First-principles data

Crystal, Space group, Case, Method, Remark, Result, observed
BeZnSn2As4, I-4, -, r²SCAN with spin–orbit coupling, "The undoped crystal's own electrons and holes change the coefficient by 10 μV/K or more up to 10¹⁸ per cm³ at 900 K, and the second set's often at heavier doping and lower temperature too. Those values hang on the gap, and on giving electrons and holes the same relaxation time. r2SCAN usually makes a gap too narrow. HSE06 gives these bands a gap of 1.09 eV", "undoped electrical conductivity over relaxation time along the a axis at 600 K 0.0035 ×10¹⁸ per Ω m s; undoped electrical conductivity over relaxation time along the a axis at 900 K 0.079 ×10¹⁸ per Ω m s; σc/τ (undoped, 600 K) 0.0024 ×10¹⁸ per Ω m s; σc/τ (undoped, 900 K) 0.051 ×10¹⁸ per Ω m s", -
Ba2ScPt4Sn3, P-4m2, -, r²SCAN, -, average Bader volume of Ba 25.6 Å³; average Bader volume of Sc 12.7 Å³; average Bader volume of Pt 28.2 Å³; average Bader volume of Sn 21.7 Å³, -
interface between Mo3Ga and CdS(000-1), -, -, r²SCAN, -, interfacial energy per unit area (γ_int) 1.12 J/m^2, -
RbHoSe2(10-14) on an InP(110) substrate, -, -, r²SCAN+rVV10, -, interface separation energy 0.649 J/m^2; shortest film–substrate distance 2.72 Å; interface dipole Δ -1.17 eV, -
CsRbCu2ZrSe4, P2, -, r²SCAN+rVV10, -, Rb quadrupolar coupling magnitude 6.82 MHz; highest ν_NQR(Rb) 3.41 MHz; zz component of the Zr electric-field-gradient tensor in its principal axis system 4.44 ×10²¹ V/m²; asymmetry parameter η of the Zr EFG tensor 0.02; Zr quadrupolar coupling magnitude 18.9 MHz; highest ν_NQR(Zr) 5.67 MHz, -
Ni5GaAl2, I4/mmm, -, r²SCAN, -, formation energy -0.45 eV/atom, -
Pd5Cu4Ge2Sb, P3m1, -, PBEsol, -, formation energy -0.24 eV/atom, -
Mn4Pd3Pt, P4/mmm, -, PET-OMat-S (machine-learned potential), not the ground state, B0 120 GPa, -
Hf2TaGe2, P4/mbm, (201) slab, r²SCAN, -, surface energy γ 2.04 J/m^2, -
TlMnInF6, P-31c, -, r²SCAN+U, -, electron band mass 0.63 m_e, -
"type-A CoSi2 contact on Si(111), CoSi2(111)∥Si(111), with Bi dopant atoms on interfacial Si sites", -, 1.95×10¹⁴ per cm², r²SCAN, the contact is strongly strained; an idealized interface; this method failed its lab check, segregation energy relative to bulk silicon -0.49 eV; interface segregation energy with respect to a bulk-like site in CoSi2 -1.65 eV; partitioning energy (bulk CoSi2 minus bulk Si) 1.16 eV, -
MgCu2, P63/mmc, -, r²SCAN, -, formation energy -0.12 eV/atom, "MgCu2 (Fd-3m): formation enthalpy = -35 kJ/mol, or -0.12 eV per atom (by solution calorimetry in liquid aluminium)"
Ca3CuNi2N3, Cccm, "double counting: fixed, bands: pbesol, kelvin: 600", "PBEsol+DMFT at 600 K with a fixed double counting, paramagnetic", -, "DMFT gap in the paramagnetic phase 0.0 eV; effective mass enhancement from dynamical mean-field theory 2.48; linear specific-heat coefficient γ (DMFT, per f.u.) 45.0 mJ/(mol K²); largest dynamically screened local magnetic moment along a single axis in the paramagnetic phase (DMFT) 0.51 μB; largest DMFT instantaneous on-site magnetic moment (z component) 1.09 μB", -
Mg3Pt4Si2, C2/m, -, r²SCAN, -, "ħω_p (intraband, unscreened) 5.59 eV; unscreened plasma energy (minimum over polarisation directions) 4.64 eV; position of the lowest plasmon resonance 17.25 eV; Q_LSP (−ε′/ε″) at 633 nm 0.56; solar-weighted absorptance of an optically thick sample 32 %; visible light transmission (VLT) through a 10 nm film 27 %", -
Ba2CaCo2O6, R-3m, -, r²SCAN+U, -, VB1–VB2 splitting in the spin channel of the VBM 0.00 eV, -
zirconium oxysulfide (ZrOS), P213, at 300 K, r²SCAN, -, median phonon mean free path for heat conduction 36 nm; v_median of heat-carrying phonons 3.1 km/s; median lifetime of the phonons responsible for heat conduction 12 ps, -
Sr2MgSb2, Cmc21, p-type carriers, r²SCAN with spin–orbit coupling, "The undoped crystal's own electrons and holes change the coefficient by 10 μV/K or more up to 10¹⁸ per cm³ at 900 K, and the second set's often at heavier doping and lower temperature too. Those values hang on the gap, and on giving electrons and holes the same relaxation time. r2SCAN usually makes a gap too narrow. HSE06 gives these bands a gap of 1.17 eV", thermopower at 900 K for a doping level of 1e+18 cm⁻³ 596 μV K⁻¹; thermopower at 900 K for a doping level of 1e+19 cm⁻³ 424 μV K⁻¹; thermopower at 900 K for a doping level of 1e+20 cm⁻³ 233 μV K⁻¹; thermopower at 900 K for a doping level of 1e+21 cm⁻³ 80 μV K⁻¹, -
Hf6IrSn2, P-62m, Mössbauer hyperfine parameters of 119Sn, r²SCAN, -, isomeric shift of Sn referred to CaSnO3 or SnO2 1.65 mm/s; tin quadrupole splitting Δ -1.27 mm/s; zz component of the Sn electric-field-gradient tensor in its principal axis system 15.3 ×10²¹ V/m²; asymmetry parameter η of the Sn EFG tensor 0.00, -
In2Ga2Al3Sb7, Imm2, "Cd_Al defect (site 1 of 2), 1 in 6", SevenNet-0+D3(BJ) (machine-learned potential), -, ΔE_sub 0.19 eV, -
(NH4)2CrF5·6H2O, P-3c1, -, HSE06, -, maximum magnitude of the atomic-sphere moment μ(Cr) 2.49 μB, -
Pt2TiGe, Pmm2, -, r²SCAN, -, net magnetic moment μ 0.00 μB per atom, -
BeHg3S4, P-43m, -, PBEsol, -, volume 22.1 Å³/atom, -
antimony oxychloride (SbOCl), P21/c, "(100) slab, Cl termination above Sb and Cl, from the bulk band edges", HSE06, -, conduction band minimum below the vacuum level 3.31 eV, -
PbTe2, Pnnm, "(001) surface, 9.5 Å film", HSE06, -, conduction band minimum below the vacuum level 3.69 eV, -